r²SCAN+U predicts that tetragonal CsNiO2 (I-42d) has a theoretical lowest direct bandgap of 1.80 eV.

r2SCAN predicts that tetragonal Mn2RuPt (I4/mmm) has a net magnetization of 0.0 μB per atom.

r2SCAN predicts that monoclinic BaPaRhIr (P21/m) has a density ρ of 11.01 g/cm^3, an energy above the convex hull of competing phases of 25 meV/atom, a cohesive energy of 5.94 eV per atom and a density of states at the Fermi level of 0.56 per eV per atom.

r²SCAN+D3(BJ) predicts that a two-dimensional structure of tetragonal LiOH (P4/nmm) (1L) has a surface electron affinity of 0.7 eV.

r²SCAN+rVV10 gives tetragonal RbCuF3 (P4/mbm) a largest local moment of 0.72 Bohr magnetons, a volume magnetization μ0M of 0.00 T and an energy change from FM to the most stable non-FM ordering of -55 meV per magnetic atom.

PBEsol+D3(BJ) predicts that ZB InP has a V/N of 25 Å^3/atom. In the lab, it shows a volume of 25.27 Å³/atom (diffraction).

PET-OMAD-S (machine-learned potential) predicts that cubic ordered Al0.25Ga0.75Sb (P-43m) has an aggregate compressional wave velocity VP of 4.014 km/s, a polycrystalline shear wave velocity of 2.271 km/s and a Debye temperature from elastic constants of 245.7 K.

r²SCAN fit to orders, mean field predicts that CaCdCr4Te8 (F-43m) has a mean-field Curie temperature from energy mapping of 426 K.

HSE06 gives trigonal Cu6I5Br (P3m1) a theoretical lowest direct bandgap of 2.56 eV.

HSEsol gives Al2PAs (P-4m2) (+1.5% biaxial strain in the (001) plane) a theoretical Eg^dir of 1.920 eV.

PBEsol gives tetragonal B2NAs (P-4m2) (at 6 GPa) a lowest Γ-point phonon frequency excluding acoustic modes (imaginary reported as negative) of 302.6 1/cm.

LDA predicts that a neutral Cu interstitial in SnPbGe2Se4 (Pm) (32-atom cell) has a theoretical widest band gap in the vicinity of the Fermi level of 0.388 eV and a theoretical HOMO-LUMO energy gap ΔEHL of 0.000 eV.